Simulation summary

When Sc2RhSi3 in P63/mmc is calculated with r²SCAN, the ε1 at 633 nm is 3.2 and the optical dielectric constant (imaginary part, 633 nm) is 26.
We ran r²SCAN on Sr2PdAuAl4 in No. 38 and found that its G-modulus is 35.8 GPa, its Young's modulus is 88.9 GPa, its transverse contraction ratio is 0.24, its density ρ is 5.34 g/cm3, its inverse volume compressibility is 54.7 GPa and its universal anisotropic index is 0.63.
We ran r²SCAN+SOC on CeMgS3 in No. 11 and found that its VB spin splitting is 0.00 meV, its spin-splitting coefficient αVB is 0.00 eV Å, its spin-splitting energy ΔE (CB) is 0.00 meV and its SOC-induced spin-splitting parameter α (conduction band) is 0.00 eV Å.
When MnV5B8 in C2 (-1.5% biaxial strain in the (100) plane) is calculated with r²SCAN, the net magnetization is 0.16 Bohr magnetons per atom.
When La2Pd12P7 in No. 147 is calculated with r²SCAN, the occupation n_3p per P atom is 3.6 and the DOS-weighted average of E − EF over occupied P 3p states is -4.60 eV.
We ran RPA@r²SCAN on LaCuCdAs2 in No. 156 and found that its formation energy per atom is -0.74 eV per atom.
When Na2Ru(OH)6 in No. 147 is calculated with r²SCAN+rVV10, the exfoliation energy normalised by in-plane area is 30.7 meV/Å², the exfoliation energy is 60 meV per atom, the exfoliation energy E_exf with the layer frozen at its bulk geometry is 38.0 meV/Å² and the exfoliation energy from a more stable stacking is 33.7 meV/Å².
When G-praseodymium disilicate is calculated with r²SCAN (remark: 4f levels left out), the energy above the convex hull is 0.0 meV per atom and the density ρ is 4.83 g/cm3. As measured, Pr2Si2O7 (P21/c) has a density of 4.86 g/cm³ (type G (pseudo-orthorhombic, P21/n), powder, 293 K, pycnometer).
When Ga3AlN4 in I-42m (+2.4% biaxial strain in the (001) plane) is calculated with r²SCAN, the lowest zone-center optical phonon frequency (negative if imaginary) is 215.6 cm-1, the direction-averaged lattice contribution to the thermal conductivity at room temperature is 102.9 W/m·K, the κL perpendicular to c at room temperature is 105.0 W/m·K, the lattice thermal conductivity κL along c at room temperature is 98.64 W/m·K and the isotropic average of the lattice thermal conductivity tensor at room temperature in the absence of isotopic disorder is 110.4 W/m·K.
When SrInGeH in No. 156 is calculated with SevenNet-0 (machine-learned potential), the compression modulus is 28 GPa.
We ran PBEsol on CsRb2ReO4 in No. 121 and found that its atomic volume is 21.4 A^3/atom.
When gamma-tellurium dioxide is calculated with r²SCAN, the bulk modulus divided by modulus of rigidity is 0.95, the longitudinal wave velocity is 3.45 km s⁻¹, the transverse speed of sound is 2.28 km s⁻¹, the average sound velocity is 2.50 km s⁻¹, the Debye temperature is 296 K and the minimum lattice thermal conductivity is 0.71 W/m·K. As measured, TeO2 (P41212) has a transverse speed of sound of 0.617 km/s (slow shear wave). As measured, TeO2 (P43212) has a mean speed of sound of 1.907 km/s (single crystal, 303 K) and a Debye temperature of 231.9 K (single crystal, 303 K, from elastic constants, resonant ultrasound elastic constants). As measured, TeO2 (tetragonal, P41212) has a longitudinal speed of sound of 3.512 km/s (298 K, Hill average from single-crystal constants, ultrasonic pulse).
We ran r²SCAN+rVV10 on Sr2CaSe3 in No. 71 (at a temperature of 600 K) and found that its κL along a in a single 100 nm grain is 3.2 W/m·K, its phonon thermal conductivity in the b direction inside one 100 nm grain is 3.3 W/m·K and its intragranular κ_lat along the c axis (grain size 100 nm) is 2.8 W/m·K.
When Sc5MgAg3 in No. 193 is calculated with r²SCAN, the magnetic polarization J is 0.046 T and the spin polarization at EF is 31 %.
When Cu2CdGeSe3S in No. 8 is calculated with r²SCAN+rVV10, the compression modulus is 70 GPa.
When Ni4PdSe8 in No. 12 is calculated with r²SCAN, the formation energy per atom is -0.32 eV per atom.
When Y4Ru3Pt9 in No. 221 is calculated with r²SCAN, the atomic volume is 17.0 A^3/atom.
When a substitutional carbon impurity at the oxygen site (4-fold site) in Ca5Ir3O12 in No. 189 (1 out of 24) is calculated with r²SCAN, the near-Fermi-level density of states (DOS, window half-width ≈ 0.4 eV) is 0.438 states/eV per atom.
When the 119Sn Mössbauer spectrum of Li4Fe3Cr3Sn2O16 in P1 is calculated with r²SCAN, the average isomer shift relative to CaSnO3 or SnO2 is 0.23 mm/s.
When Ac5Ir2O12 in No. 12 is calculated with r²SCAN, the formation energy per atom is -2.77 eV per atom.
We ran r²SCAN+rVV10 on In2Ta3Cl9 in C2/m and found that its average volume of indium atoms by Bader partitioning is 30.4 Å³, its average volume of tantalum atoms by Bader partitioning is 13.7 Å³ and its average volume of chlorine atoms by Bader partitioning is 26.7 Å³.
We ran PBEsol on Ag3VTe4 in No. 215 (remark: doubtful) and found that its mean electronic dielectric constant ε∞ is 9.404, its direction-averaged lattice contribution to the thermal conductivity at room temperature is 2.014 W/m·K, its isotropic average of the lattice thermal conductivity tensor at room temperature in the absence of isotopic disorder is 2.025 W/m·K and its n∞ (orientational average) is 3.067.
We ran r²SCAN+U on CaMnFeF6 in No. 102 and found that its principal component of the electric field gradient at the calcium site is 2.71 ×10²¹ V/m², its quadrupole asymmetry parameter for calcium is 0.29, its magnitude of the Ca quadrupole coupling constant is 2.67 MHz, its highest Ca NQR frequency is 0.568 MHz, its principal component of the electric field gradient at the manganese site is 3.02 ×10²¹ V/m² and its quadrupole asymmetry parameter for manganese is 0.42.
We ran r²SCAN+U on KCeP4O12 in P21/c and found that its net magnetization is 0.06 Bohr magnetons per atom.
When Ge7C in No. 25 (ε_biax = +3% in the (010) plane) is calculated with r²SCAN, the largest Ge–ligand distance in the first coordination shell is 2.528 Å and the strain along the (010) plane normal is -1.049 %.
When IrSb2 in No. 14 is calculated with Boltzmann equation in r²SCAN+rVV10, the off-diagonal fraction κOD/κL at room temperature (BTE, r2SCAN) is 0.37 %, the lattice thermal conductivity anisotropy ratio κ_max/κ_min at room temperature (BTE, r2SCAN) is 1.29, the minimum over directions of the lattice thermal conductivity κl at room temperature from r2SCAN Boltzmann transport is 16.70 W/m·K, the average phonon linewidth-to-frequency ratio at room temperature from the Boltzmann transport equation with r2SCAN is 0.22 % and the isotropically averaged lattice contribution to the thermal conductivity at room temperature (vdW-corrected r2SCAN) is 19.76 W/m·K.
When Ti3MoGe2 in No. 10 is calculated with r²SCAN, the atomic volume is 15.5 A^3/atom.
When SnOF2 in No. 4 is calculated with r²SCAN shifted to the HSE06 gap, the refractive index n (λ → ∞) is 1.71, the electronic contribution to the dielectric constant is 2.94, the real part of the complex refractive index at 589 nm is 1.75, the birefringence Δn at long wavelengths is 0.058, the birefringence at 589 nm is 0.064 and the Abbe value is 26.
When LaMg2Ni3 in No. 191 is calculated with r²SCAN, the G-modulus is 41.3 GPa, the Young's modulus is 106 GPa, the transverse contraction ratio is 0.28, the density ρ is 5.62 g/cm3, the inverse volume compressibility is 81.0 GPa and the universal anisotropic index is 0.18.
When electron transport in Li14P2O3N6 in No. 147 is calculated with HSE06+SOC, the Seebeck coefficient (1e+18 cm⁻³ doping, 600 K) is -639 uV/K, the Seebeck coefficient (1e+19 cm⁻³ doping, 600 K) is -443 uV/K, the Seebeck coefficient (1e+20 cm⁻³ doping, 600 K) is -260 uV/K and the Seebeck coefficient (1e+21 cm⁻³ doping, 600 K) is -110 uV/K.
We ran PBEsol on MgCd3SeTe3 in No. 25 and found that its formation energy per atom is -0.55 eV per atom.
We ran r²SCAN+D3(BJ) on Ac2SeSBr2 in No. 115 (ε_biax = +1.5% in the (001) plane) and found that its lowest zone-center optical phonon frequency (negative if imaginary) is 55.06 cm-1, its mean electronic dielectric constant ε∞ is 4.590, its n∞ (orientational average) is 2.143 and its Δn (ne − no) is -0.110.